orthorhombic GeS(001) slab, outermost layer S, subsurface Ge, from the bulk band edges by HSE06 → E_vac − E_VBM 5.8 eV [experiment: GeS (orthorhombic layered, Pnma): surface ionisation energy = 5.74 eV (XPS)]